Values from experiment

formula, source, unit cell volume [Å³]
"PrIr3B2 (P6/mmm, Z = 1, 300 K, powder XRD)", lab-measured, 81.54
"Cd2Re2O7 (phase I, cubic pyrochlore, Fd-3m, Z = 8, 250 K, diffraction)", lab-measured, 1072
"Er2CoGa8 (Ho2CoGa8 type, P4/mmm, Z = 1)", lab-measured, 192.9
"KCl (sylvite, Fm-3m, Z = 4)", lab-measured, 247.3
"Ba4NbMn3O12 (trigonal 12-layer hexagonal perovskite, R-3m, hexagonal axes, 60 atoms per cell, 300 K, hexagonal setting, powder XRD Rietveld refinement)", lab-measured, 800.8
"EuTe (NaCl type, Fm-3m, Z = 4)", lab-measured, 285.4
"Cr2Te3 (P-31c, 20 atoms per cell, diffraction)", lab-measured, 485.5
"Ba3SmRu2O9 (P63/mmc, 30 atoms per cell, diffraction)", lab-measured, 445.6
"NiAl (CsCl type, Pm-3m, 2 atoms per cell, single crystal, 298 K)", lab-measured, 23.74
"V2Ni3O8 (Cmce, Z = 4, diffraction)", lab-measured, 553.8
"LaPtGe (I41md, 12 atoms per cell, powder XRD)", lab-measured, 272.2
"ZnP2 (P43212, Z = 8, diffraction)", lab-measured, 475.6
"Na2Po (fluorite type, Fm-3m, Z = 4)", lab-measured, 417.3
"Mn3PdN (Pm-3m, Z = 1, 295 K)", lab-measured, 63.03
"Fe (α, Im-3m, 2 atoms per cell)", lab-measured, 23.64
"C8H20F6N4O6PRh2 (P-1, 47 atoms per cell, 118 K, diffraction)", lab-measured, 461.5
"Pt (Fm-3m, 4 atoms per cell, Diffraction standard quoted from the ICSD)", lab-measured, 60.47
"LiSrAlF6 (LiCaAlF6 type, P-31c, Z = 2)", lab-measured, 228.5
"Lu2Fe17 (Th2Ni17 type, P63/mmc, 38 atoms per cell, powder, 293 K, X-ray diffraction)", lab-measured, 504.1
"C3H5O4NCl (P-1, 28 atoms per cell, 273 K, diffraction)", lab-measured, 276.5
"Cu3SbS4 (I-42m, 16 atoms per cell, diffraction)", lab-measured, 311.8
"Cs3AlAs2 (P21/c, Z = 8, diffraction)", lab-measured, 1940
"HfW2 (Fd-3m, Z = 8, diffraction)", lab-measured, 436
"C5H9O3N (P21212, Z = 4, 105 K, diffraction)", lab-measured, 688.7
"EuI2 (Pnma, Z = 4, 293 K, diffraction)", lab-measured, 501.8
"CaMn6SiO12 (neltnerite, I41/acd, Z = 8)", lab-measured, 1689
"Na3Ce2C4O12F (P63/mmc, Z = 2, diffraction)", lab-measured, 506.2
"VSnRh2 (I4/mmm, 8 atoms per cell, diffraction)", lab-measured, 120.3
"K2IrCl6 (Fm-3m, Z = 4, single crystal, 80 K, single-crystal X-ray diffraction)", lab-measured, 906.8
"PdBiTe (michenerite, P213, Z = 4)", lab-measured, 294.2
"AsSOF9 (Pnma, Z = 4, diffraction)", lab-measured, 679
"K2CaC2O6 (R-3m, hexagonal axes, Z = 3, diffraction)", lab-measured, 456.4